DFT results

With HISS, we obtain for Y2Ag2Se3S [Cm] (at 2 GPa) a calculated energy gap of 2.97 eV.

With HSE06, we obtain for Cr4TaTi [F-43m] a calculated energy gap of 0.00 eV.

With r²SCANh, we obtain for bismuth indate (BiInO3) [Pnma] a calculated energy gap of 3.72 eV.

With HSE06, we obtain for a film with its surfaces parallel to the (110) planes of MnTa (t ≈ 13 Å, outermost Mn atoms replaced with Fe) a calculated energy gap of 0.00 eV.

Calculations on CrPd2 [P21/m] ((001)-plane biaxial strain: +2.4%, cell clamped out of plane) with PBEsol+DMFT yield a calculated energy gap of 0.00 eV.

Calculations on rock-salt ScS [Fm-3m] with PBEsol yield a calculated energy gap of 0.00 eV. Experiment gives it a band gap of 0 eV (a metal, no gap).

With HSE06, we obtain for LiNa2S4Ta [P-42m] a calculated energy gap of 4.20 eV.

Calculations on CuGaLaNi [R3m] with HSE06 yield a calculated energy gap of 0.00 eV.

Calculations on B2 PtAl [Pm-3m] with HSE06 yield a calculated energy gap of 0.00 eV. In the lab, PtAl (cubic chiral B20 (FeSi type), P213) shows a band gap of 0 eV (metallic, no gap).

With BLYP, we obtain for Al2Ti3W [P4/mmm] a calculated energy gap of 0.00 eV.

Calculations on As2Ga3In3P4 [C222] ((2,2) superlattice) with GW (G0W0 from r²SCAN) yield a calculated energy gap of 1.45 eV.

Calculations on Cs3O8ScTa2 [P-3m1] with HSE06 yield a calculated energy gap of 6.07 eV.

With HSE06, we obtain for C14H28Cu2O20 [P-1] a calculated energy gap of 3.32 eV.

With HSE06, we obtain for BCa2HN2 [Pnma] a calculated energy gap of 4.23 eV.

Calculations on ScMoC2 [R-3m] with r2SCAN yield a calculated energy gap of 0.00 eV.

With HSE12+SOC, we obtain for Al7P3AsSb3 [R3m] a calculated energy gap of 0.91 eV.

Calculations on AgBiO3 [C2/m] with HSE06 yield a calculated energy gap of 0.16 eV. In experiments on AgBiO3 (R-3), the optical gap is 0.8 eV (diffuse reflectance).

Calculations on Bi5FeO15Ti3 [P21] with HSE06 yield a calculated energy gap of 3.42 eV. Experiment gives Bi5FeO15Ti3 (Aurivillius, Cmc21) a band gap of 2.1 eV (nanostructured, hydrothermal).

Calculations on As6K3PaU2 [C2/m] with HSE06 yield a calculated energy gap of 1.13 eV.

With B3PW91, we obtain for As2BeMgP2Sn2 [P1] a calculated energy gap of 1.87 eV.

Calculations on C12H9Cl5FeN3P3 [P21/m] with HSE06 yield a calculated energy gap of 3.69 eV.

Calculations on PtSn2Bi2Se2 [C2/m] with HSE06 yield a calculated energy gap of 0.00 eV.

Calculations on LaCe2Sn3Bi6 [C2/m] with HSE06 yield a calculated energy gap of 0.00 eV.

Calculations on Ca3O9Sc4 [R-3] with PBEsol yield a calculated energy gap of 3.76 eV.